Computed values

| Formula | Space group | experiment | Method | Remark | Computed energy band gap [eV] |
|---|---|---|---|---|---|
| Li2CeNdO2Te2 | P4mm | - | HSE06 hybrid DFT | 4f levels left out | 2.65 |
| Cd2InAsS2 | Pmn21, orthorhombic | - | HSE06 hybrid DFT | - | 0.88 |
| iron indium neptunium oxide (FeInNpO6) | P42nm, tetragonal | - | HSE06 hybrid DFT | - | 2.88 |
| intermetallic RhPdZnAl | P4mm, tetragonal | - | r2SCAN+D3(BJ)-ATM | - | 0.00 |
| PuBr3·6H2O | P2/c, monoclinic | - | HSE06 hybrid DFT | - | 3.57 |
| PtTe2 | P63mc | PtTe2 (layered 1T, P-3m1): band gap 0.5 eV (monolayer, scanning tunneling spectroscopy) | HSE06 hybrid DFT | - | 0.00 |
| rubidium niobium selenide (Rb3NbSe4) | I-43m, cubic | - | HSE06 hybrid DFT | - | 2.61 |
| dehydroxylated pyrophyllite (Al2Si4O11) | - | - | DD-r2SCANH | - | 8.65 |
| Fr2NaTlCl6 | Fm-3m | - | r2SCAN+rVV10 | - | 2.32 |
| intermetallic AcPt4Hg | F-43m, cubic | - | revTPSS | - | 0.00 |
| intermetallic AgTaW2Mo4 | P4/mmm, tetragonal | - | DFT (PBEsol) | - | 0.00 |
| Sn2GeSiO8 | Cmmm, orthorhombic | - | HSE06 hybrid DFT | - | 3.45 |